* InAtBr2 (space group C2/m): r2SCAN+rVV10 shifted to the HSE06 gap calculated absorption threshold measured from the band-gap energy 0.39 eV, photon energy at which the direct absorption coefficient reaches 10 μm⁻¹ 3.17 eV, direct-transition absorption coefficient α(589 nm) 0.00 per μm, ideal solar cell efficiency η (thickness L = 0.5 μm, direct absorption) 7.7 %
* GeBi₂Te₄ (space group I4̄m2): LDA average volume per atom 31.4 A^3/atom [lab value: GeBi2Te4 (R-3m): volume = 29.61 Å³/atom (diffraction)]
* CuMoO4 (space group Cmcm): PBEsol (remark: doubtful: the gap is so narrow that the bands may be crossed or inverted) calculated E_gap 0.04 eV
* Ge₄SO₇ (space group R3): MACE-MPA-0 (machine-learned potential) formation energy -1.25 eV/atom
* V₈N (space group P4₂/mnm), isolated Cu solute atom: r2SCAN (remark: it replaces V; with a chemical potential of -0.03 eV for the replaced atom) solution enthalpy referenced to the pure solute element 0.62 eV
* GeTaF₇ (space group P2₁): r2SCAN+rVV10 pressure derivative of the band gap -48.5 meV/GPa, calculated band gap volume deformation potential 1.32 eV, calculated volume deformation potential of the minimum direct band gap 1.19 eV, inverse volume compressibility 27.2 GPa
* cubic antiperovskite Sr₃BiN: HSE06+SOC Seebeck coefficient at zero doping and 300 K with 1/τ(E) ∝ DOS(E) 629 uV/K, Seebeck coefficient at zero doping and 600 K with 1/τ(E) ∝ DOS(E) 330 uV/K, Seebeck coefficient at zero doping and 900 K with 1/τ(E) ∝ DOS(E) 211 uV/K
* Ta₂GaC (space group R3m): r2SCAN unscreened plasma frequency 5.14 eV, RMS Fermi velocity 6.56 ×10⁵ m/s, ρ_0λ product 13.1 ×10⁻¹⁶ Ω m², minimum unscreened plasma frequency 2.57 eV, ω_p,max 6.03 eV, ρλ product along the best axis 9.66 ×10⁻¹⁶ Ω m²
* Na₃InPu₃Se₈ (space group R3̄m): r2SCAN+rVV10 mean atoms-in-molecules (AIM) basin volume for Na 9.6 Å^3, mean atoms-in-molecules (AIM) basin volume for In 17.0 Å^3, mean atoms-in-molecules (AIM) basin volume for Pu 20.9 Å^3, mean atoms-in-molecules (AIM) basin volume for Se 37.0 Å^3
* ZrTa₂N₄ (space group Cmcm): r2SCAN DOS at E_F with SOC 0.43 per eV per atom, cohesive energy per atom with spin-orbit coupling (SOC) 7.12 eV/atom
* Hf3Ti2Al (space group Cmmm): r2SCAN mean atoms-in-molecules (AIM) basin volume for Hf 21.4 Å^3, mean atoms-in-molecules (AIM) basin volume for Ti 15.4 Å^3, mean atoms-in-molecules (AIM) basin volume for Al 22.8 Å^3
* La₂Ru₁₂P₇ (space group P6̄): r2SCAN intensity reflection coefficient at 450 nm 51 %, intensity reflection coefficient at 550 nm 52 %, intensity reflection coefficient at 633 nm 53 %, intensity reflection coefficient at 650 nm 53 %
* Sn₄GeS₅Se₅, V_S× center (site 1 of 5) in a sheet, 30-atom cell: HSE06 (remark: doubtful) E_vac − E_F 5.43 eV
* Sc₄Ni₃Pt (space group R3̄m): r2SCAN absorptive part of the interband relative permittivity at 3 eV 9.4, absorptive part of the interband relative permittivity at 5 eV 11
* Na10Co4O9 (space group P-1): r2SCAN+U C45 4.2 GPa, C46 -2.3 GPa, C56 -1.2 GPa
* Sc₂FeAl₈ (space group P4/mmm): r2SCAN incompressibility 96 GPa